First-principles data

crystal  space group  case  theory  remark  result  experiment
PdMgLa2O6  R-3  -  r2SCAN  -  average Bader charge of La 2.15 e; average Bader charge of Mg 1.76 e; average Bader charge of Pd 1.48 e; average Bader charge of O -1.26 e  -
Sc2S2IBr  Pmm2  -  r²SCAN+rVV10  -  E_exf 13.3 meV Å⁻²; energy cost per atom of exfoliating a layer 43 meV/atom; vacuum level difference between the two sides of the monolayer 0.16 eV  -
Sn9MgCa2  P4/mmm  -  r2SCAN  -  reflectivity (450 nm) 80 %; reflectivity (550 nm) 85 %; reflectivity (633 nm) 85 %; reflectivity (650 nm) 86 %  -
MnTi8Si2  Immm  -  r2SCAN  -  N_3d(E_F) of Ti in states/(eV·Ti atom) 0.77; N_3d(E_F) of Mn in states/(eV·Mn atom) 0.43; N_3p(E_F) of Si in states/(eV·Si atom) 0.11  -
AgPd2Ba2  Immm  -  r2SCAN  -  single-crystal elastic constant C44 14.3 GPa; single-crystal elastic constant C55 11.9 GPa; single-crystal elastic constant C66 25.2 GPa  -
C17H16ClCuN3O2  P2_1  -  HSE06  -  computed smallest direct band-gap energy E_g,dir 2.94 eV  -
AuSiAs  C2  at a temperature of 300 K  r2SCAN  -  median group velocity of heat-carrying phonons along the direction of highest thermal conductivity 1.7 km s⁻¹; median τ of heat-carrying phonons along the κ_max direction 73 ps  -
Rb3IO4  Imm2  -  r2SCAN  -  d_NN(I–O) 1.84 Å; d_NN(Rb–O) 2.62 Å  -
SnAlMo10  C2/m  -  r²SCAN+D3(BJ)-ATM  -  electronic DOS in a window of about ±0.4 eV centered on the Fermi energy 0.802 states/eV per atom  -
SnTi2Ca2O8  C2/m  under uniaxial strain of -1.5% in the [001] direction  mBEEF  -  computed E_gap 3.6 eV  -
Al3Ni2Sr  Cmcm  -  r2SCAN  -  Drude plasma energy ħΩ_p 3.37 eV; square root of the mean-square Fermi velocity 4.19 ×10⁵ m/s; resistivity–mean free path product (ρλ) 20.0 ×10⁻¹⁶ Ω m²; minimum unscreened plasma frequency 3.27 eV; ω_p,max 3.52 eV; resistivity scaling figure of merit ρλ for the best axis 15.5 ×10⁻¹⁶ Ω m²  -
Ga4GeAs3  P-43m  -  r2SCAN  -  ρ_calc 5.22 g/cc; energy above the convex hull of competing phases 67 meV/atom; E_coh 3.25 eV/atom; total DOS at the Fermi energy 0.40 per eV per atom  -
stannite Cu2CdSiTe4  I-42m  F on Te's site, in the growth that favours it most  r²SCAN+rVV10 with HSE06 band edges  -  E_f(q = +1, E_F = E_VBM) 1.51 eV; E_f(q = -1, E_F = E_VBM) 3.44 eV; E_f(q = -2, E_F = E_VBM) 5.29 eV  -
V2NiO6  C2/m  -  HSE06  -  computed smallest direct band-gap energy E_g,dir 3.71 eV  -
Nb2Rb5S4Br9  Immm  -  r²SCAN+rVV10  -  energy above the convex hull 0.0 meV/atom; E_coh 3.68 eV/atom; ρ_calc 3.96 g/cc  -
TbAgAs2  Pnma  (001) surface, ending in As over TbAgAs  r2SCAN  -  electron work function 4.0 eV  -
film of hexagonal C(0001) on orthorhombic SiSe2(110)  -  -  r²SCAN+rVV10  -  shortest interatomic distance across the interface 3.39 Å; interface dipole -0.0937 eV  -
I41/a BaWO4(001) on F-43m SiGe(110)  -  -  r²SCAN+rVV10  -  separation work 0.68 J/m2; shortest interatomic distance across the interface 1.74 Å; interface dipole -1.94 eV  -
Gd2O6S  C2/c  -  r2SCAN  -  mean atomic volume 12 Å3/atom  -
chalcopyrite ZnSnSb2(100) on a cubic MgSe(100) substrate  -  -  r²SCAN+rVV10 with HSE06 band edges  -  band offset VBM(ZnSnSb2) − VBM(MgSe) 0.95 eV; band offset CBM(ZnSnSb2) − CBM(MgSe) -1.22 eV  -
Fe2TiBa3O9  P-3m1  neutral Li at an interstitial site, 30-atom host supercell, chemical potentials taken from the elemental phases  SCAN+rVV10  doubtful: it includes the strain energy of another functional's geometry  defect formation energy -1.3 eV  -
MgS  P42/mnm  -1% biaxial strain in the (110) plane  PET-MAD-S 1.6+D3(BJ) (machine-learned potential)  -  mean atomic volume 23 Å3/atom  unstrained MgS (Fm-3m): volume 17.61 Å³/atom (diffraction)
Sb2S3  R-3m  holes  r²SCAN+SOC  The undoped crystal's own electrons and holes change the coefficient by 10 μV/K or more up to 10¹⁸ per cm³ at 600 K and up to 10¹⁹ at 900 K, and the second set's often at heavier doping and lower temperature too. Those values hang on the gap, and on giving electrons and holes the same relaxation time. r2SCAN usually makes a gap too narrow. HSE06 gives these bands a gap of 0.70 eV  maximum power factor divided by relaxation time at 300 K with a Seebeck coefficient magnitude of at least 100 μV/K 25 ×10¹⁰ W/(m K² s)  -
η-carbide Ni2Nb4C  -  -  r2SCAN  -  root-mean-square displacement of Nb along one axis at 0 K 0.034 Å; root-mean-square displacement of Ni along one axis at 0 K 0.042 Å; root-mean-square displacement of C along one axis at 0 K 0.051 Å  -